Computed values

compound; symmetry; case; measured; theory; result
barium bismuth oxide (Ba3BiO6); R-3; -; -; DFT (r2SCAN); "resistivity × MFP, worst axis 89.5 ×10⁻¹⁶ Ω m²; current spin polarization -100 %"
zinc-blende HgSe; -; -; shear modulus 14.8 GPa (isotropic average of measured elastic constants), Poisson's ratio 0.361 (isotropic average of measured elastic constants), C11 69 GPa (0 K, 10 MHz ultrasonic pulse-echo), C12 44 GPa (cubic); LAK; "isotropic shear modulus 13.5 GPa; orientation-averaged Young's modulus 36.6 GPa; isotropic Poisson's ratio 0.359; c11 52.9 GPa; c12 38.6 GPa; c13 38.6 GPa"
Mg5In2Ga intermetallic; I4/mmm; -; -; DFT (r2SCAN); "interband part of Im ε(ω) at a photon energy of 0.5 eV 135; interband part of Im ε(ω) at a photon energy of 0.75 eV 80; interband part of Im ε(ω) at a photon energy of 1 eV 38; interband part of Im ε(ω) at a photon energy of 1.25 eV 48; interband part of Im ε(ω) at a photon energy of 1.5 eV 45; interband part of Im ε(ω) at a photon energy of 2 eV 21"
Sr3P6O6N8; P-3; C on the O site (CO); -; r2SCAN with HSE06 band edges; "(−/2−) double acceptor level above the valence band 3.59 eV; (−/2−) double acceptor level below the conduction band 2.42 eV"
NiAl intermetallic; P3m1; -; NiAl (CsCl structure, Pm-3m): band gap 0 eV (metallic, no gap); OFR2; computed bandgap energy 0.00 eV
barium indium niobium oxide (Ba2InNbO6); Fm-3m; holes; -; r2SCAN + SOC; "S (600 K, doping 1e+18 cm⁻³) 823 μV/K; S (600 K, doping 1e+19 cm⁻³) 625 μV/K; S (600 K, doping 1e+20 cm⁻³) 427 μV/K; S (600 K, doping 1e+21 cm⁻³) 231 μV/K"
Cs5RbZnCoO5; Cm; -; -; r2SCAN+U+rVV10; "effective valence band density of states (300 K) 1.1e+21 cm^-3; E(VB) − E(VB−1) in the spin channel of the valence-band maximum 0.42 eV; ΔE to VB top of opposite spin 0.21 eV"
MnAl2I2Cl6; C2/m; -; -; hybrid DFT (HSE06); largest sphere-integrated Mn moment magnitude 4.50 μ_B